Computed values

PET-OMAD-S (machine-learned potential) gives ordered ZrTa0.5Nb0.5Ge in #71 an atomic volume of 18 Å3/atom.

r²SCAN gives TiWCoCu in Pmmm (-1% uniaxial strain along [001]) an atomic volume of 13 Å3/atom.

r²SCAN gives Sc8RuIr2 in C2/m an atomic volume of 20 Å3/atom.

r2SCAN+U gives Na2Ni3O5 in #12 an atomic volume of 10 Å3/atom.

SevenNet-l3i5 (machine-learned potential) gives CoFe4Ni4Pd5 in #6 an atomic volume of 13 Å3/atom.

r²SCAN gives AgCuGa4 in #123 an atomic volume of 17 Å3/atom.

r2SCAN+rVV10 predicts that a random alloy of In0.375Ga0.625Se in P-6m2 has an atomic volume of 26 Å3/atom.

GGA-PBEsol predicts that Fe5Pb in P-3m1 (spins ferromagnetic) has an atomic volume of 13 Å3/atom.

r²SCAN gives Cu3Mo2Ni in #187 an atomic volume of 13 Å3/atom.

r²SCAN gives Al3Co2V in #123 an atomic volume of 13 Å3/atom.

r2SCAN+rVV10 gives ordered MgGe0.5Si0.5P2 in #82 an atomic volume of 21 Å3/atom.

r²SCAN predicts that K3NaNp2O9 in #164 has an atomic volume of 16 Å3/atom.

GGA-PBEsol gives BCo2 in #140 an atomic volume of 8 Å3/atom. In the lab, it shows a volume of 8.85 Å³/atom (diffraction).

r2SCAN+rVV10 predicts that Cl12MnY7 in #148 has an atomic volume of 27 Å3/atom.

r²SCAN gives MgNi2Sc3 in #123 an atomic volume of 18 Å3/atom.

r²SCAN gives Bi6O8S in R-3 an atomic volume of 19 Å3/atom.

GGA-PBEsol predicts that B2Cr in #166 ((10-10) biaxial strain, ε = -2.4%) has an atomic volume of 7 Å3/atom. In the lab, unstrained B2Cr (P6/mmm) shows a volume of 7.82 Å³/atom (diffraction).

r²SCAN gives Mg3Ni4Ti in #123 an atomic volume of 14 Å3/atom.

r2SCAN+U+rVV10 predicts that CsCaMnBr5 in C2/c has an atomic volume of 37 Å3/atom.

r²SCAN predicts that L21 Fe2MnSi (-1.5% uniaxial deformation along [001]) has an atomic volume of 11 Å3/atom. In the lab, unstrained Fe2MnSi (Fm-3m) shows a volume of 10.92 Å³/atom (diffraction).

MACE-MPA-0 (machine-learned potential) predicts that CaO3V in #167 has an atomic volume of 11 Å3/atom.

GGA-PBEsol gives ordered In0.4Ga0.6As0.8Sb0.2 in #160 ((0001) biaxial strain, ε = +2%) an atomic volume of 27 Å3/atom.

PET-OMAD-S (machine-learned potential) gives Br2I2K2Te in #69 an atomic volume of 37 Å3/atom.

r2SCAN+rVV10 gives AcCsSe3Sn in #11 an atomic volume of 39 Å3/atom.

r2SCANh gives CdSnTe4Zn2 in #82 (-0.75% uniaxial deformation along [001]) an atomic volume of 34 Å3/atom.

r2SCAN+rVV10 predicts that Br5Ga3 in #8 has an atomic volume of 31 Å3/atom.

PET-OMAD-S (machine-learned potential) predicts that ordered Ga0.625Al0.375P in #160 has an atomic volume of 20 Å3/atom.

r²SCAN gives Ruddlesden–Popper LaLiO4Ti an atomic volume of 12 Å3/atom. When it is measured, the volume is 12.28 Å³/atom (diffraction).

WC predicts that IrCoGa2 in P4/mmm has an atomic volume of 13 Å3/atom.

PET-OMAD-S (machine-learned potential) predicts that CdMg2P2 in #156 has an atomic volume of 20 Å3/atom.

GGA-PBEsol predicts that Ge3O8Sr5 in #107 has an atomic volume of 15 Å3/atom.

r2SCAN+U predicts that MnSc2O4 in Fd-3m has an atomic volume of 12 Å3/atom.